Calculated properties

In2PH4I3 (space group No. 156); r²SCAN; ion-clamped dielectric constant (r²SCAN): 5.96
GeSi5 (space group No. 164), P replacing Ge, 1 out of 8; r²SCANh (remark: doubtful); net spin magnetic moment per cell: 0.500 μ_B; largest atomic spin magnetic moment: 0.013 μ_B
BaTe2 (space group No. 140), -1% (001) biaxial strain; GGA-PBE (remark: doubtful: the gap is so narrow that the bands may be inverted); directionally averaged hole effective mass (harmonic mean): 0.360 m0
VCrP (space group No. 189); r²SCAN; density: 6.27 g/cm3; E_compound − E_competing phases: 17 meV/atom; atomisation energy per atom: 4.48 eV/atom; electronic DOS g(E_F): 0.66 per eV per atom
Sc2Ru (space group I4/mmm); GGA-PBEsol; mean atomic volume: 19.2 Å³ per atom
wurtzite InP (space group P63mc); GGA-PBEsol; density: 4.770 g/cm3; mean distance to the closest neighbouring atom: 2.543 Å; a-axis lattice constant: 4.149 Å; length of lattice vector c: 6.809 Å; average nearest-neighbor distance at the 4-coordinate P site: 2.545 Å; vs expt.: InP (P63mc): a = 4.142, c = 6.801 Å (nanostructure, X-ray diffraction); InP (cubic -43m, F-43m): density = 4787 kg/m³, or 4.787 g/cm³
Zn2STe (space group P-4m2); TASK; calculated band-gap energy: 2.27 eV; vs expt.: ZnS0.5Te0.5 (alloy): band gap = 2.36 eV
Na2UO4 (space group No. 65); r²SCAN+rVV10; enthalpy of formation: -2.76 eV/atom; vs expt.: Na2UO4 (β): formation enthalpy = -1884.6 kJ/mol (298.15 K, solution calorimetry)
Li2AuI3 (space group No. 113); HSE; calculated minimum direct energy gap: 3.50 eV; calculated E_g^SOC: 3.24 eV
Ag3SBr (space group No. 155); GGA-PBEsol; calculated band-gap energy: 0.26 eV; vs expt.: Ag3SBr (cubic anti-perovskite, Pm-3m): band gap = 0.97 eV (film, photothermal deflection spectroscopy)
Mg4Ag5Cd (space group No. 123); r²SCAN; density: 6.86 g/cm3; E_compound − E_competing phases: 3 meV/atom; atomisation energy per atom: 2.41 eV/atom; electronic DOS g(E_F): 0.27 per eV per atom
NaYF4 (space group P4/mmm); r²SCAN; density: 4.00 g/cm3; atomisation energy per atom: 5.43 eV/atom; vs expt.: NaYF4 (β, fluorite structure, Fm-3m): density = 3.87 g/cm³ (298 K)
ScAlSb2 (space group No. 156); GGA-PBE (remark: doubtful); directionally averaged hole effective mass (harmonic mean): 0.379 m0
layered LiCoO2 (space group No. 166), 1.5 GPa; GGA-PBEsol; a-axis lattice constant: 2.808 Å; length of lattice vector c: 13.75 Å; density: 5.193 g/cm3; mean distance to the closest neighbouring atom: 1.947 Å; shortest O–X distance (X in the first shell): 1.905 Å; largest O–ligand distance in the first coordination shell: 2.072 Å; vs expt.: LiCoO2 (R-3m) at ambient pressure: a = 2.816, c = 14.08 Å (powder X-ray diffraction), density = 5.1 g/cm³
rock-salt LaS (space group No. 225), -1% (001) biaxial strain; GGA-PBEsol; ρ(300 K): 13.6 μΩ cm; vs expt.: unstrained LaS (cubic, Fm-3m): resistivity = 25 μΩ cm
MgCdSe2 (space group No. 26); r²SCAN+rVV10; net spin moment: 0.00 μB/atom